r2SCAN predicts that frohbergite (iron ditelluride) (FeTe2) (under an applied pressure of 4.5 GPa) has a lowest optical phonon at the zone centre (negative if imaginary) of 119.6 cm⁻¹, a mean linear thermal expansion coefficient at 300 K of 7.686 10⁻⁶/K, a mean Grüneisen parameter at 300 K of 1.452, a heat capacity at constant pressure at 300 K of 70.20 J/(mol K) and an entropy at 298.15 K of 90.09 J/(mol K). Experimentally, FeTe2 (Pnnm) at ambient pressure has a heat capacity of 73.65 J/(mol K) (298.15 K, calorimetry) and a standard entropy of 100.3 J/(mol K) (298 K).
r2SCAN predicts that ordered Ge0.5Si0.5O2 [Cmmm] has a lowest optical phonon at the zone centre (negative if imaginary) of 196.1 cm⁻¹, a mean linear thermal expansion coefficient at 300 K of 4.255 10⁻⁶/K, a mean Grüneisen parameter at 300 K of 1.188, a heat capacity at constant pressure at 300 K of 46.17 J/(mol K) and an entropy at 298.15 K of 31.86 J/(mol K).
PET-OMAD-S (machine-learned potential) gives RuTi2 [I4/mmm] a lowest optical phonon at the zone centre (negative if imaginary) of 197.2 cm⁻¹, a mean linear thermal expansion coefficient at 300 K of 9.216 10⁻⁶/K, a thermal expansion coefficient across the c axis at 300 K of 8.561 10⁻⁶/K, a thermal expansion coefficient along the c axis at 300 K of 10.53 10⁻⁶/K, a mean Grüneisen parameter at 300 K of 1.678 and a heat capacity at constant pressure at 300 K of 69.75 J/(mol K).
r2SCAN predicts that NbNiCuAl [F-43m] has a lowest optical phonon at the zone centre (negative if imaginary) of 140.0 cm⁻¹, a mean linear thermal expansion coefficient at 300 K of 9.977 10⁻⁶/K, a mean Grüneisen parameter at 300 K of 1.892, a heat capacity at constant pressure at 300 K of 95.64 J/(mol K) and an entropy at 298.15 K of 131.20 J/(mol K).